Measured properties

By experiment, one obtains for Er2Te4SO14 (P-1, 42 atoms per cell, 100 K, diffraction) a unit cell volume of 589 Å³.

Measurements on FeH12C4NCl4 (Pma2, 44 atoms per cell, 295 K, diffraction) yield a unit cell volume of 594 Å³.

By experiment, one obtains for Li3AlH6 (R-3, hexagonal axes, Z = 6, diffraction) a unit cell volume of 537 Å³.

By experiment, one obtains for PbF2 (CaF2 type (C1), Fm-3m, Z = 4, phase stable above 200 C) a unit cell volume of 208 Å³.

Measurements on K (bcc, Im-3m, 2 atoms per cell) yield a unit cell volume of 144 Å³.

Measurements on CaWO4 (scheelite, I41/a, Z = 4) yield a unit cell volume of 313 Å³.

By experiment, one obtains for MgH2 (P42/mnm, 6 atoms per cell) a unit cell volume of 62 Å³.

By experiment, one obtains for NiMn (L1_0, P4/mmm, Z = 1, small primitive tetragonal cell) a unit cell volume of 24 Å³.

By experiment, one obtains for Y2BeO4 (Pnma, Z = 4, diffraction) a unit cell volume of 364 Å³.

By experiment, one obtains for Pr3Ag4Sn4 (Immm, 22 atoms per cell, powder diffraction) a unit cell volume of 528 Å³.

Measurements on TbSi2Rh2 (I4/mmm, 10 atoms per cell, diffraction) yield a unit cell volume of 162 Å³.

Measurements on C4H5O4N5 (Pc, Z = 2, 170 K, diffraction) yield a unit cell volume of 355 Å³.

By experiment, one obtains for Hg2I2 (D3_1 type, I4/mmm, 8 atoms per cell) a unit cell volume of 283 Å³.

Measurements on Rb2LiDyBr6 (I4/mmm, 20 atoms per cell, diffraction) yield a unit cell volume of 654 Å³.

Measurements on Zr3Hg (Pm-3n, 8 atoms per cell, diffraction) yield a unit cell volume of 172 Å³.

Measurements on MgMoN2 (P63/mmc, 8 atoms per cell, 298 K, diffraction) yield a unit cell volume of 77 Å³.

Measurements on C2H4N2Br (P21/c, 72 atoms per cell, 173 K, diffraction) yield a unit cell volume of 855 Å³.

By experiment, one obtains for KI (Fm-3m, Z = 4, 298 K) a unit cell volume of 353 Å³.

Measurements on Yb2O3 (I213, 80 atoms per cell, diffraction) yield a unit cell volume of 1120 Å³.

By experiment, one obtains for CuPS3 (P42/mnm, 20 atoms per cell, X-ray diffraction) a unit cell volume of 416 Å³.

Measurements on HfCu2Te3 (C2/m, Z = 4, diffraction) yield a unit cell volume of 586 Å³.

By experiment, one obtains for ThOs4B4 (NdCo4B4 type, P42/n, 18 atoms per cell, X-ray diffraction) a unit cell volume of 230 Å³.

By experiment, one obtains for NbN (rock-salt, Fm-3m, 8 atoms per cell) a unit cell volume of 86 Å³.

By experiment, one obtains for InCuMo2O8 (C2/c, Z = 4, diffraction) a unit cell volume of 550 Å³.